{"compound": "orthorhombic BaCu2SnS4", "space_group": "I222, orthorhombic", "system": "at 1 GPa", "method": "mTASK", "calculated min. direct gap [eV]": 1.621, "experiment": "BaCu2SnS4 (P31) at ambient pressure: band gap 1.95 eV"}
{"compound": "ordered crystalline InGaZnO4", "system": "neutral oxygen vacancy defect (Vac_O) (on the site with bonds of Ga 1.87, Zn 1.98, Zn 1.98, Ga 2.15 Å), neutral", "method": "RPA+ on HSE06's orbitals", "remark": "this method missed its lab check", "E_f (μ = 1/2 E(O2), free molecule) [eV]": 4.56}
{"compound": "LiYO2", "space_group": "P4/nmm", "method": "r2SCAN+D3(BJ)", "volume [Å³ per atom]": 12.2, "experiment": "LiYO2 (P21/c): volume 12.87 Å³/atom (diffraction)"}
{"compound": "cubic Ni2Sn", "space_group": "Fd-3m, cubic", "method": "HSE06", "E_f [eV/atom]": 0.04}
{"compound": "trigonal GaAlTeS", "space_group": "P3m1, trigonal", "method": "r2SCAN+rVV10 shifted to the HSE06 gap", "calculated onset energy in excess of the band gap Eg [eV]": 0.34, "absorption threshold for vertical transitions at α = 10 μm⁻¹ [eV]": 2.87, "589 nm absorption coefficient due to k-conserving transitions [per μm]": 1.6, "limiting efficiency of a 0.5-micrometre-thick solar cell based on the direct absorption spectrum [%]": 19.9}
{"compound": "orthorhombic TiMnAu4", "space_group": "Cmmm, orthorhombic", "method": "LDA (VWN)", "magnetic moment per atom [μB per atom]": 0.74}
{"compound": "half-Heusler LiAuSb", "method": "r2SCAN", "remark": "metallic, and in good metals electrons carry most of the heat", "electronic thermal conductivity LσT at room temperature (Wiedemann–Franz) [W m-1 K-1]": 59, "K/G": 9.49, "longitudinal sound velocity [km s⁻¹]": 2.91, "transverse sound velocity [km s⁻¹]": 0.88, "average elastic wave velocity vm [km s⁻¹]": 1.01, "Debye temperature (ΘD) [K]": 108, "amorphous limit of the lattice thermal conductivity [W m-1 K-1]": 0.34}
{"compound": "Ta5Ru4Rh", "space_group": "P4/mmm", "method": "r2SCAN", "avg. Bader vol. (Ta) [Å^3]": 13.6, "avg. Bader vol. (Ru) [Å^3]": 17.8, "avg. Bader vol. (Rh) [Å^3]": 18.6}
{"compound": "monoclinic Pb2MnSnBr8", "space_group": "P2/m, monoclinic", "method": "r2SCAN+U+rVV10", "mean energy of the filled tin 5s states measured from the valence band edge [eV]": -5.04, "Sn 5p orbital occupancy per atom": 1.4, "Br 4p orbital occupancy per atom": 5.4, "mean energy of the filled bromine 4p states measured from the valence band edge [eV]": -2.34}
{"compound": "monoclinic Li4BaBiSb", "space_group": "P2/m, monoclinic", "method": "PET-OMAD-S+D3(BJ) (machine-learned potential)", "E_f [eV/atom]": -0.78}
{"compound": "orthorhombic LaY3As4", "space_group": "Cmmm, orthorhombic", "method": "PET-OMat-S (machine-learned potential)", "wavenumber of the lowest-lying optical phonon at the Brillouin zone centre (negative if imaginary) [cm^-1]": 84.27}
{"compound": "tetragonal Zr4CN", "space_group": "I4_1md, tetragonal", "system": "(110) surface plane, 8.1 Å film", "method": "HSE06", "remark": "doubtful: it includes the strain energy of another functional's geometry", "surface energy per unit area [J m-2]": 2.46}
{"compound": "La3Cu3Sb4", "space_group": "I-43d", "method": "r2SCAN with spin–orbit coupling", "remark": "The undoped crystal's own electrons and holes change the coefficient by 10 μV/K or more up to 10¹⁹ per cm³ at 600 K and up to 10²⁰ at 900 K, and the second set's often at heavier doping and lower temperature too. Those values, of which some even have their sign reversed, hang on the gap, and on giving electrons and holes the same relaxation time. r2SCAN usually makes a gap too narrow. HSE06 gives these bands a gap of 0.40 eV", "Seebeck coefficient S of the undoped material at room temperature [μV/K]": -248, "Seebeck coefficient S of the undoped material at 600 K [μV/K]": -143, "Seebeck coefficient S of the undoped material at 900 K [μV/K]": -98}
{"compound": "NiGaV3Se8", "space_group": "R3m", "system": "at 300 K", "method": "r2SCAN", "median mean free path of heat carriers [nm]": 49, "median speed of heat-carrying phonons [km s⁻¹]": 2.3, "median relaxation time of heat-carrying phonons [ps]": 18}
{"compound": "strontianite (SrCO3)", "space_group": "Pnma", "system": "Sr vacancy, in the growth that favours it most", "method": "r2SCAN with HSE06 band edges", "remark": "further charges may be stable", "formation energy E_f of the defect with charge -1 for a Fermi level at the top of the valence band [eV]": 4.38, "formation energy E_f of the defect with charge -2 for a Fermi level at the top of the valence band [eV]": 6.74}
{"compound": "β-Al0.25In0.5Ga1.25O3/β-Al0.25Ga1.75O3 on β-Ga2O3(010)", "method": "a dielectric-dependent hybrid with spin–orbit coupling", "remark": "this method failed a lab check: barrier for holes", "valence band offset (β-Al0.25In0.5Ga1.25O3 relative to β-Al0.25Ga1.75O3) [eV]": 0.121}
{"compound": "tetragonal Nb2Rh2In", "space_group": "I4/mmm, tetragonal", "method": "r2SCAN+D3(BJ)-ATM", "E_f [eV/atom]": -0.41}
{"compound": "rhombohedral InAlO3", "space_group": "R3c, rhombohedral", "method": "SCAN", "volume [Å³ per atom]": 10.1}
{"compound": "LiHo3Ge2O8F2", "space_group": "C2/c", "system": "at 600 K", "method": "r2SCAN", "frequency below which phonons contribute 50% of κL in 100 nm grains [cm^-1]": 52, "frequency below which phonons contribute 90% of κL in 100 nm grains [cm^-1]": 220}
{"compound": "InCr5Se8", "space_group": "Cm", "method": "r2SCAN", "magnetic Curie temperature [K]": 159, "MFA critical temperature Tc [K]": 273, "paramagnetic Curie temperature θp [K]": 248, "magnon bandwidth W [meV]": 82, "Dsw [meV Å²]": 84, "magnetic exchange stiffness (Aex) [pJ/m]": 1.6}
{"compound": "tetragonal YPd2Ge2", "space_group": "I4/mmm, tetragonal", "method": "LDA (VWN)", "DOS within ~0.2 eV of EF [states/eV per atom]": 0.524}
{"compound": "L21 Co2TiAl", "method": "r2SCAN+DMFT at 600 K with a fixed double counting", "percentage of magnetic-ion-derived states at the poorer edge of the DMFT gap Eg, reported as 0 if Eg is zero or set by a wide band [%]": 0.00}
{"compound": "monoclinic Tl3BiNp2S6", "space_group": "C2/m, monoclinic", "method": "r2SCAN+rVV10", "bismuth electric field gradient (Vzz) [×10²¹ V/m²]": -9.63, "EFG asymmetry (Bi)": 0.16, "Bi NQCC (absolute value) [MHz]": 98.3, "highest ν_NQR(Bi) [MHz]": 16.3}
{"compound": "monoclinic Ba2V2Te2O11", "space_group": "P2_1/m, monoclinic", "method": "r2SCAN", "Frohlich constant for electrons": 11.8, "Frohlich coupling strength for holes": 9.21, "mean energy of the longitudinal polar phonons [meV]": 42}